Computed values

At the optPBE-vdW level, tetragonal Ca2MgNAs (P4/mmm, No. 123) shows an elastic stiffness constant C44 of 60.69 GPa, a ν_H of 0.176, a polycrystalline longitudinal sound velocity of 6.614 km/s, a polycrystalline transverse sound velocity of 4.149 km/s and a Debye temperature derived from elastic moduli of 504.9 K.
At the MACE-MPA-0 (machine-learned potential) level, Nb2V3Mo2 (R-3m) shows an elastic stiffness constant C44 of 71.00 GPa, a ν_H of 0.397, a polycrystalline longitudinal sound velocity of 5.947 km/s, a polycrystalline transverse sound velocity of 2.461 km/s and a Debye temperature derived from elastic moduli of 332.6 K.
At the hybrid DFT (HSE06) level, rhombohedral Sc2Mn3Ir (R-3m, No. 166) (remark: doubtful: it relaxed to a cell whose proportions differ from the given one's by over 8%) shows an elastic stiffness constant C44 of 41.79 GPa and a maximum spin magnetic moment on a single atom of 4.148 Bohr magnetons.
At the PET-OMat-S (machine-learned potential) level, tetragonal CaIrSn (P4/nmm, No. 129) shows an elastic stiffness constant C44 of 27.79 GPa, a ν_H of 0.259, a polycrystalline longitudinal sound velocity of 3.729 km/s, a polycrystalline transverse sound velocity of 2.127 km/s and a Debye temperature derived from elastic moduli of 245.4 K.
According to hybrid DFT (HSE06), tetragonal TiTaNiGa5 (P4/mmm, No. 123) (on the lattice of TiTaNiAl5) (remark: doubtful) has an elastic stiffness constant C44 of 80.99 GPa, a ν_H of 0.260, a polycrystalline longitudinal sound velocity of 5.099 km/s, a polycrystalline transverse sound velocity of 2.903 km/s and a Debye temperature derived from elastic moduli of 387.3 K.
At the MACE-MPA-0 (machine-learned potential) level, Ta2CrGe3C6 (P3m1) (on the lattice of Ta2TiGe3C6) shows an elastic stiffness constant C44 of 44.54 GPa, a ν_H of 0.312, a polycrystalline longitudinal sound velocity of 5.487 km/s, a polycrystalline transverse sound velocity of 2.867 km/s and a Debye temperature derived from elastic moduli of 406.8 K.
According to PET-OMAD-S (machine-learned potential), tetragonal ordered In0.2Ga0.4Al0.4Sb (I-4m2, No. 119) has an elastic stiffness constant C44 of 33.34 GPa, a ν_H of 0.273, an empirically predicted hardness H_V of 3.840 GPa, a polycrystalline longitudinal sound velocity of 3.999 km/s, a polycrystalline transverse sound velocity of 2.236 km/s and a Debye temperature derived from elastic moduli of 238.7 K.
At the MACE-MPA-0 (machine-learned potential) level, Ca7Bi3O2 (I4/mmm) (on the lattice of Sr7Bi3O2) shows an elastic stiffness constant C44 of 14.13 GPa, a ν_H of 0.213, a polycrystalline longitudinal sound velocity of 3.220 km/s, a polycrystalline transverse sound velocity of 1.944 km/s and a Debye temperature derived from elastic moduli of 203.8 K.
According to SevenNet-0 (machine-learned potential), tetragonal HfNbTi3C5 (I4mm, No. 107) has an elastic stiffness constant C44 of 116.1 GPa, a ν_H of 0.266, a polycrystalline longitudinal sound velocity of 8.104 km/s, a polycrystalline transverse sound velocity of 4.574 km/s and a Debye temperature derived from elastic moduli of 681.3 K.
At the PET-OMat-S (machine-learned potential) level, trigonal BaMgSbH (P3m1, No. 156) shows an elastic stiffness constant C44 of 27.50 GPa, a ν_H of 0.203, a polycrystalline longitudinal sound velocity of 3.762 km/s, a polycrystalline transverse sound velocity of 2.296 km/s and a Debye temperature derived from elastic moduli of 254.7 K.
At the DFT (r2SCAN) level, chalcopyrite CuInSe2 (I-42d) shows an elastic stiffness constant C44 of 33.07 GPa, a ν_H of 0.333, a polycrystalline longitudinal sound velocity of 4.034 km/s, a polycrystalline transverse sound velocity of 2.018 km/s and a Debye temperature derived from elastic moduli of 231.8 K. Experimentally, it has a Poisson's ratio of 0.35 (polycrystal, 295 K, from pulse-echo speeds of sound), a longitudinal speed of sound of 3.77 km/s (diamond-like, literature experiment), a transverse speed of sound of 2.1 km/s (diamond-like, literature experiment) and a Debye temperature of 222 K (chalcopyrite, calorimetric, 0 K value, low-temperature specific heat).
At the DFT (PBEsol) level, BaSrAuP (F-43m) shows an elastic stiffness constant C44 of 20.40 GPa, a ν_H of 0.270, a polycrystalline longitudinal sound velocity of 3.435 km/s, a polycrystalline transverse sound velocity of 1.927 km/s and a Debye temperature derived from elastic moduli of 212.0 K.
At the PET-OMat-S (machine-learned potential) level, Ta2Ir3Co3 (P-6m2) shows an elastic stiffness constant C44 of 106.3 GPa, a ν_H of 0.287, a polycrystalline longitudinal sound velocity of 5.093 km/s, a polycrystalline transverse sound velocity of 2.785 km/s and a Debye temperature derived from elastic moduli of 385.6 K.
At the Stillinger-Weber (force field) level, rhombohedral ordered Hg0.4Zn0.6S0.8Se0.2 (R3m, No. 160) shows an elastic stiffness constant C44 of 23.89 GPa, a ν_H of 0.345, a polycrystalline longitudinal sound velocity of 4.468 km/s, a polycrystalline transverse sound velocity of 2.172 km/s and a Debye temperature derived from elastic moduli of 257.7 K.
According to MACE-MPA-0 (machine-learned potential), tetragonal Zr2TiAuN (P4/mmm, No. 123) has an elastic stiffness constant C44 of 69.64 GPa, a ν_H of 0.306, a polycrystalline longitudinal sound velocity of 4.993 km/s, a polycrystalline transverse sound velocity of 2.638 km/s and a Debye temperature derived from elastic moduli of 344.4 K.
According to PET-OMat-S (machine-learned potential), tetragonal AgSc2AsSe2 (I-4m2, No. 119) has an elastic stiffness constant C44 of 7.86 GPa, a ν_H of 0.438, a polycrystalline longitudinal sound velocity of 3.671 km/s, a polycrystalline transverse sound velocity of 1.217 km/s and a Debye temperature derived from elastic moduli of 135.3 K.
According to SevenNet-l3i5 (machine-learned potential), NbTaInC (P-3m1) has an elastic stiffness constant C44 of 55.17 GPa, a ν_H of 0.338, a polycrystalline longitudinal sound velocity of 4.814 km/s, a polycrystalline transverse sound velocity of 2.380 km/s and a Debye temperature derived from elastic moduli of 315.7 K.
At the DFT (r2SCAN) level, rhombohedral manganese hexafluorozirconate (R-3, No. 148) shows an elastic stiffness constant C44 of 30.99 GPa, a maximum spin magnetic moment on a single atom of 4.628 Bohr magnetons, a ν_H of -0.016, a polycrystalline longitudinal sound velocity of 3.209 km/s, a polycrystalline transverse sound velocity of 2.288 km/s and a Debye temperature derived from elastic moduli of 295.1 K.
According to GFN1-xTB (tight binding), Al6PAs5 (R3) has an elastic stiffness constant C44 of 24.13 GPa, a ν_H of 0.308, an empirically predicted hardness H_V of 4.492 GPa, a polycrystalline longitudinal sound velocity of 5.425 km/s, a polycrystalline transverse sound velocity of 2.859 km/s and a Debye temperature derived from elastic moduli of 341.8 K.
According to DFT (PBEsol), tetragonal CdGa2PbAs4 (I-42m, No. 121) has an elastic stiffness constant C44 of 36.51 GPa, a ν_H of 0.292, a polycrystalline longitudinal sound velocity of 3.942 km/s, a polycrystalline transverse sound velocity of 2.136 km/s and a Debye temperature derived from elastic moduli of 239.9 K.
At the PET-OMat-S (machine-learned potential) level, orthorhombic triiron aluminide (Immm, No. 71) shows an elastic stiffness constant C44 of 124.8 GPa, a ν_H of 0.337, a polycrystalline longitudinal sound velocity of 5.302 km/s, a polycrystalline transverse sound velocity of 2.630 km/s and a Debye temperature derived from elastic moduli of 386.6 K.
According to MACE-MPA-0 (machine-learned potential), tetragonal Cu2TlGaS4 (I-4, No. 82) has an elastic stiffness constant C44 of 33.31 GPa, a ν_H of 0.331, a polycrystalline longitudinal sound velocity of 4.216 km/s, a polycrystalline transverse sound velocity of 2.118 km/s and a Debye temperature derived from elastic moduli of 256.6 K.
According to MACE-MPA-0 (machine-learned potential), AgLi4NBr2 (R-3m) has an elastic stiffness constant C44 of 10.48 GPa, a ν_H of 0.314, a polycrystalline longitudinal sound velocity of 3.791 km/s, a polycrystalline transverse sound velocity of 1.974 km/s and a Debye temperature derived from elastic moduli of 256.7 K.
At the DFT (PBEsol) level, tetragonal KBa2BiO (P4/mmm, No. 123) shows an elastic stiffness constant C44 of 25.13 GPa, a ν_H of 0.221, a polycrystalline longitudinal sound velocity of 3.535 km/s, a polycrystalline transverse sound velocity of 2.116 km/s and a Debye temperature derived from elastic moduli of 223.4 K.
At the EAM (force field) level, tetragonal Ta4Pd (I4/m, No. 87) shows an elastic stiffness constant C44 of 82.57 GPa, a ν_H of 0.347, a polycrystalline longitudinal sound velocity of 4.080 km/s, a polycrystalline transverse sound velocity of 1.973 km/s and a Debye temperature derived from elastic moduli of 252.5 K.
According to PET-OMAD-S (machine-learned potential), Pd5TlSb (P4/mmm) has an elastic stiffness constant C44 of 64.26 GPa, a ν_H of 0.358, a polycrystalline longitudinal sound velocity of 4.199 km/s, a polycrystalline transverse sound velocity of 1.974 km/s and a Debye temperature derived from elastic moduli of 256.2 K.
According to PET-MAD-S 1.6 (machine-learned potential), tetragonal YRh4P3 (P4/mmm, No. 123) has an elastic stiffness constant C44 of 72.18 GPa, a ν_H of 0.281, a polycrystalline longitudinal sound velocity of 5.891 km/s, a polycrystalline transverse sound velocity of 3.250 km/s and a Debye temperature derived from elastic moduli of 437.6 K.
According to PET-OMAD-S (machine-learned potential), tetragonal YPt2Li (I4/mmm, No. 139) has an elastic stiffness constant C44 of 42.75 GPa, a ν_H of 0.361, a polycrystalline longitudinal sound velocity of 3.672 km/s, a polycrystalline transverse sound velocity of 1.714 km/s and a Debye temperature derived from elastic moduli of 223.7 K.
According to DFT (r2SCAN), trigonal LaNiO6I (P312, No. 149) has an elastic stiffness constant C44 of 59.28 GPa, a maximum spin magnetic moment on a single atom of 1.675 Bohr magnetons, a ν_H of 0.329, a polycrystalline longitudinal sound velocity of 5.949 km/s, a polycrystalline transverse sound velocity of 3.004 km/s and a Debye temperature derived from elastic moduli of 421.8 K.
At the MACE-MPA-0 (machine-learned potential) level, rhombohedral Ca3Ni7Si2 (R-3m, No. 166) shows an elastic stiffness constant C44 of 41.09 GPa, a ν_H of 0.293, a polycrystalline longitudinal sound velocity of 5.162 km/s, a polycrystalline transverse sound velocity of 2.791 km/s and a Debye temperature derived from elastic moduli of 376.2 K.
According to SG4, MgYScIn (F-43m) has an elastic stiffness constant C44 of 62.88 GPa and a ν_H of 0.273.
According to PET-OMAD-S (machine-learned potential), LaPd2Al3 (P6/mmm) has an elastic stiffness constant C44 of 51.05 GPa, a ν_H of 0.283, a polycrystalline longitudinal sound velocity of 5.072 km/s, a polycrystalline transverse sound velocity of 2.791 km/s and a Debye temperature derived from elastic moduli of 351.9 K.